According to r²SCAN, PdAg2Bi (space group F-43m, cubic) has an intensity reflection coefficient at 450 nm of 54 %, an intensity reflection coefficient at 550 nm of 57 %, an intensity reflection coefficient at 633 nm of 60 % and an intensity reflection coefficient at 650 nm of 60 %.
According to revPBE+D3, Cs2Hg3S4 (space group Ibam, orthorhombic) has a V/N of 30 Å^3/atom. Experimentally, it has a volume of 29.19 Å³/atom (293 K, diffraction).
At the r²SCAN level, Si2B (space group I41/amd, tetragonal) shows a B0 of 120 GPa.
At the r²SCAN level, Y2AsN (space group P4/mmm, tetragonal) (P = 2.5 GPa) shows a frequency of the lowest Γ-point optical mode (negative values denote imaginary frequencies) of -180.0 1/cm.
At the a dielectric-dependent hybrid + spin-orbit coupling level, the junction between β-Ga2O3 and β-AlGaO3, pseudomorphic on β-AlGaO3(001) (remark: this method failed a lab check: barrier for holes) shows a valence band step from the second layer to the first layer of 0.099 eV.
According to r²SCAN, FrBrF4 (space group Immm) has a Bader partial charge averaged over Fr sites of 0.97 e, a Bader partial charge averaged over Br sites of 1.51 e and a Bader partial charge averaged over F sites of -0.62 e.
At the r²SCAN level, In3AlN3P (space group P3m1, trigonal) shows a frequency of the lowest Γ-point optical mode (negative values denote imaginary frequencies) of 41.69 1/cm.
According to r²SCAN, ScTi3 (space group Pmm2, orthorhombic) has a max. atomic-sphere spin moment ms of 0.47 Bohr magnetons.
According to r²SCAN, Fe3Se4 (space group I41, tetragonal) has a Neel temperature of 453 K, a mean-field estimate of the ordering temperature of 1350 K, a θCW of -1440 K, a total magnon bandwidth W_mag of 230 meV, a maximum spin wave speed c_max of 44 km/s and a lowest magnon velocity of 23 km/s.
According to r²SCAN, LiScPdGe (space group F-43m, cubic) (300 K) has a third-order force as a percentage of the second-order force for classical thermal displacements of 16, a percent of heat-carrying phonon scattering due to four-phonon processes of 7 and an off-diagonal contribution to lattice thermal conductivity in percent of 3.
According to r²SCAN, In2Al2As3Sb (space group R3m) (+3% uniaxial strain along [1-100], other dimensions held) has an E_strain of 7.680 meV/atom and a tension-positive uniaxial stress of 2.938 GPa.
At the r2SCAN+rVV10 level, Rb2SeBr4 (space group I4/mmm) shows a formation energy per atom of -1.2 eV atom⁻¹.
According to r2SCAN+rVV10 shifted to the HSE06 gap, C10H18N2S2 (space group C2/c, monoclinic) has a refractive index at 589 nm at 45° to the c axis of 1.67, a n (λ = 589 nm, E at 42° to a) of 1.80 and a b-axis refractive index at 589 nm of 2.03.
At the r²SCAN level, Hf2RuIn (space group P4/mmm, tetragonal) shows a B0 of 130 GPa.
At the r2SCAN+U level, Rb3Ce(AsO4)2 (space group P-3m1, trigonal) shows a mn* parallel to the (001) plane of 10 mₑ.
According to r2SCAN+rVV10, CsNaAsCl6 (space group P312) has a distance between the nearest arsenic and chlorine atoms of 2.39 Å, a distance between the nearest sodium and chlorine atoms of 2.75 Å and a distance between the nearest cesium and chlorine atoms of 3.42 Å.